First-principles data

formula, symmetry, case, lab value, method, result
R-3 CaSnF6(01-12) on F-43m SiC(111)B, -, -, -, r²SCAN+rVV10, W_sep 1.58 J m⁻²; shortest distance across the interface 1.78 Å; interface dipole barrier 0.33 eV
Ruddlesden-Popper Sr2TiO4, I4/mmm, -, "static permittivity = 42 (polycrystal, microwave dielectric measurement)", DFT (r2SCAN), static dielectric constant ε0 61.9
Lu3Ni2Ge3, Cmcm, -, -, DFT (r2SCAN), average partial charge on lutetium by Bader partitioning 1.59 e; average partial charge on nickel by Bader partitioning -0.75 e; average partial charge on germanium by Bader partitioning -1.09 e
Y3C2, "Fddd, orthorhombic", -, -, DFT (PBEsol), largest local moment 0.06 μ_B; Js 0.11 T; unsigned degree of spin polarisation at EF 68 %
Mg2GaSbO6, "R3, rhombohedral", at 300 K, -, DFT (r2SCAN), lattice component of thermal conductivity (κl) 12 W/(m·K); isotopically pure κph 13 W/(m·K); lattice thermal conductivity including grain-boundary scattering (100 nm grains) 6.8 W/(m·K); lattice contribution to the thermal diffusivity 4.3 mm²/s; CV per unit volume 2.92 MJ/(m³ K); heat-capacity-weighted anharmonic phonon linewidth as a percentage of frequency 1.2
SrSb2O6(11-20) with a rhombohedral MoS2(0001) overlayer, -, -, -, r²SCAN+rVV10, W_sep 0.33 J m⁻²; shortest distance across the interface 2.99 Å; interface dipole barrier -0.05 eV
Ta3Ni4WTe4, "P2/m, monoclinic", -, -, r²SCAN+rVV10, E_form -0.30 eV per atom
HgAs2O6, "P-31m, trigonal", (11-20)-oriented surface, -, DFT (r2SCAN), surface energy σ 0.67 J m⁻²